First-principles data

At the r2SCAN+rVV10 level, Cs2AgRuCl6 in P-3m1 shows a distance to the convex hull of 12 meV atom⁻¹, an E_coh per atom of 3.39 eV atom⁻¹ and a density of 4.17 g cm⁻³.

According to r²SCAN, Hg3OCl4 in P213 (at 300 K) has a 50% quantile of the κL-weighted phonon frequency distribution of 15 1/cm and a 90% quantile of the κL-weighted phonon frequency distribution of 29 1/cm.

According to r2SCAN+U, AsNiO4Rb in R-3, rhombohedral has a density of 4.35 g cm⁻³ and a formation energy with respect to competing phases of -41 meV atom⁻¹.

At the r2SCAN+rVV10 level, Al2Hg3Se6 in R3, rhombohedral shows a distance between the nearest aluminum and selenium atoms of 2.37 Å and a distance between the nearest mercury and selenium atoms of 2.57 Å.

According to PET-MAD-S 1.6 (machine-learned potential), CuP2Si in I-42d, tetragonal has a Hill-averaged shear modulus GH of 26.19 GPa, a Young's modulus (Voigt–Reuss–Hill average) of 71.82 GPa, a stiffness matrix element C11 of 113.0 GPa, a stiffness matrix element C12 of 92.40 GPa, a stiffness matrix element C13 of 75.76 GPa and a stiffness matrix element C33 of 123.1 GPa.

According to HSE, the Y_Zr–H_i pair in monoclinic O2Zr in P21/c, monoclinic has a net spin moment at charge +1 of 1 μB, a net spin moment at charge 0 of 0 μB and a net spin moment at charge -2 of 0 μB.

According to r²SCAN, Co3GaHf2 in P63/mmc, hexagonal has an antiferromagnetic transition temperature of 374 K, a mean-field transition temperature TMF of 808 K, a TCW of 667 K, an energy span of the magnon dispersion of 661 meV and a maximum magnon velocity v_max of 28 km/s.

At the r2SCAN+rVV10 level, Ta2RhSe6 in C2/m shows an ε2 at 3 eV excluding the intraband (Drude) term of 11 and an ε2 at 5 eV excluding the intraband (Drude) term of 9.6.

According to r²SCAN, ordered Hf0.25Zr0.75Rh in P4/mmm, tetragonal has a bare conduction-electron plasma energy Ep of 6.33 eV, a smallest principal value of unscreened ħω_p of 5.99 eV, a lowest bulk plasmon energy of 11.61 eV, a localised surface plasmon Q factor (−ε1/ε2) for 633 nm light of 0.31, a solar absorptance of an opaque sample of 39 % and a daylight transmission at 10 nm thickness of 45 %.

At the r²SCAN level, calcite-type CO3Zn (-1% isotropic strain within the (11-20) plane) shows an average volume per atom of 9 Å3/atom. In experiments on unstrained CO3Zn (R-3c), the volume is 9.39 Å³/atom (diffraction).

At the HSE level, Ag2F8NaTc in P2/m, monoclinic shows a theoretical band gap of 0.8 eV.

According to r²SCAN, CoGeSc in P4/nmm, tetragonal (remark: The state that began with all its spins parallel has lost its moments, and lies 23 meV per spin above this order in r2SCAN, which is far less than parallel spins do in the model. So its spins don't follow the model, and none of these values can be relied on) has an antiferromagnetic transition temperature of 272 K, a mean-field transition temperature TMF of 487 K, a TCW of -1040 K, an energy span of the magnon dispersion of 412 meV and a maximum magnon velocity v_max of 130 km/s.